HSE06 hybrid DFT gives In replacing Al (site 1 of 2) in Al5GaP6 in P31m, no. 157 (sublattice concentration 1/15) a computed maximum gap around the Fermi energy of 2.444 eV and a computed HOMO-LUMO energy gap ΔE_HL of 2.444 eV.
DD-r2SCANH predicts that Se replacing I (2-fold site) in PoI4 in P-1, no. 2 (sublattice concentration 1/24) (remark: doubtful) has a computed maximum gap around the Fermi energy of 1.580 eV.
HSE06 hybrid DFT gives Sn2Ge3Te5 in R3m, no. 160 a computed maximum gap around the Fermi energy of 0.646 eV and a computed HOMO-LUMO energy gap ΔE_HL of 0.646 eV.
DD-r2SCANH predicts that neutral H in an interstitial position in Cu2SrGeS4 in P3221, no. 154 (supercell of 24 atoms) has a computed maximum gap around the Fermi energy of 1.774 eV, a net spin magnetization integrated over the cell of 1 μ_B and a highest spin magnetic moment among all atomic sites of 0.228 μ_B. In the lab, undoped Cu2SrGeS4 (trigonal) shows a band gap of 2.8 eV.
DD-RSH-CAM gives Sm replacing La in LaSb5O12 in R-3m, no. 166 (sublattice concentration 1/4) (remark: doubtful) a computed maximum gap around the Fermi energy of 5.920 eV.
SCAN0 predicts that a neutral O vacancy (next to 2 Ga and 2 Mg) in Mg2Ga3AlO8 in R3m (28-atom cell) has a computed maximum gap around the Fermi energy of 4.096 eV and a computed HOMO-LUMO energy gap ΔE_HL of 4.096 eV.
r2SCAN meta-GGA gives Lu replacing Y in VYO4 in I41/amd, no. 141 (sublattice concentration 1/6) a computed maximum gap around the Fermi energy of 3.336 eV and a computed HOMO-LUMO energy gap ΔE_HL of 3.336 eV. Measurements on undoped VYO4 (zircon, I41/amd) find a band gap of 3.8 eV (single crystal, optical absorption and reflectance).
HSEsol gives Sb replacing Te (next to 2 Ba and 2 La) in La2BaTe4 in Cmcm, no. 63 (sublattice concentration 1/16) a computed maximum gap around the Fermi energy of 0.748 eV, a computed HOMO-LUMO energy gap ΔE_HL of 0.748 eV, a net spin magnetization integrated over the cell of 1 μ_B and a highest spin magnetic moment among all atomic sites of 0.488 μ_B.
r2SCAN+rVV10 predicts that P replacing Se (site 2 of 2) in Zn8S3Se2Te3 in Pm, no. 6 (sublattice concentration 1/4) has a computed maximum gap around the Fermi energy of 1.255 eV and a computed HOMO-LUMO energy gap ΔE_HL of 0.000 eV.
DD-RSH-CAM gives ZnCd5Se6 in P1, no. 1 a computed maximum gap around the Fermi energy of 2.039 eV and a computed HOMO-LUMO energy gap ΔE_HL of 2.039 eV.
DFT (PBEsol) gives Ga8P3As5 in R3m a computed maximum gap around the Fermi energy of 0.798 eV and a computed HOMO-LUMO energy gap ΔE_HL of 0.798 eV.
mBEEF gives SnGeSi14 in Cm, no. 8 a computed maximum gap around the Fermi energy of 0.220 eV and a computed HOMO-LUMO energy gap ΔE_HL of 0.220 eV.
r2SCAN meta-GGA gives Se replacing Cl in InBaLiCl6 in P312, no. 149 (16.7% Se substitution) a computed maximum gap around the Fermi energy of 1.517 eV and a computed HOMO-LUMO energy gap ΔE_HL of 1.286 eV.
HSE06 hybrid DFT predicts that a neutral missing O atom (next to 1 Hf, 1 Ti and 1 Zr) in TiZr2HfO8 in C2/m, no. 12 (supercell of 36 atoms) has a computed maximum gap around the Fermi energy of 3.126 eV and a computed HOMO-LUMO energy gap ΔE_HL of 1.067 eV.
DFT (PBEsol) gives Pt replacing Zn in Zn2SiO4 phase II (sublattice concentration 1/8) (remark: doubtful) a computed maximum gap around the Fermi energy of 0.281 eV. Experiment gives undoped Zn2SiO4 (willemite, R-3) a band gap of 5.4 eV.
TM gives Ga11MgB3N3P12 in Cm, no. 8 a computed maximum gap around the Fermi energy of 0.894 eV and a computed HOMO-LUMO energy gap ΔE_HL of 0.000 eV.
DD-PBE0 gives N replacing O (next to 1 Hf and 2 Sn) in Sn2HfGeO8 in P-4m2, no. 115 (sublattice concentration 1/16) a computed maximum gap around the Fermi energy of 3.346 eV, a computed HOMO-LUMO energy gap ΔE_HL of 3.346 eV, a net spin magnetization integrated over the cell of 1 μ_B and a highest spin magnetic moment among all atomic sites of 0.595 μ_B.
HSE06+D3(BJ) gives a neutral missing Sn atom (site 5 of 5) in ZnSn7O8 in Amm2, no. 38 (supercell of 32 atoms) a computed maximum gap around the Fermi energy of 1.198 eV and a computed HOMO-LUMO energy gap ΔE_HL of 0.222 eV.
AM05 predicts that Ba replacing Sr in Sr2AsI in R-3m, no. 166 (sublattice concentration 1/14) has a computed maximum gap around the Fermi energy of 1.818 eV and a computed HOMO-LUMO energy gap ΔE_HL of 1.818 eV.
DFT (PBEsol) predicts that Al8PAs5Sb2 in Pm, no. 6 has a computed maximum gap around the Fermi energy of 0.786 eV and a computed HOMO-LUMO energy gap ΔE_HL of 0.786 eV.
HSE12s predicts that Mn substituting for Ge in GeS2 in I-42d (1 in 10) has a computed maximum gap around the Fermi energy of 1.669 eV, a computed HOMO-LUMO energy gap ΔE_HL of 0.205 eV, a net spin magnetization integrated over the cell of 3 μ_B and a highest spin magnetic moment among all atomic sites of 3.818 μ_B. As measured, undoped GeS2 (amorphous) has an optical gap of 3.15 eV.
B1WC predicts that Br replacing I in VZrI6 in P-31m, no. 162 (sublattice concentration 1/18) (remark: not the ground state) has a computed maximum gap around the Fermi energy of 1.436 eV, a computed HOMO-LUMO energy gap ΔE_HL of 1.436 eV, a net spin magnetization integrated over the cell of 9 μ_B and a highest spin magnetic moment among all atomic sites of 2.533 μ_B.
HSE06 hybrid DFT gives a neutral missing In atom (site 3 of 3) in AlGa2In3P6 in Pm, no. 6 (supercell of 24 atoms) (remark: doubtful: the moment doesn't fit the electron count, so bands are partly filled on this k-mesh) a computed maximum gap around the Fermi energy of 0.899 eV, a computed HOMO-LUMO energy gap ΔE_HL of 0.000 eV, a net spin magnetization integrated over the cell of 2 μ_B and a highest spin magnetic moment among all atomic sites of 0.269 μ_B.
HSE06 hybrid DFT gives Eu replacing Ga in wurtzite GaN (sublattice concentration 1/18) (remark: doubtful) a computed maximum gap around the Fermi energy of 2.685 eV. In experiments on undoped GaN (P63mc), the band gap is 3.44 eV (direct).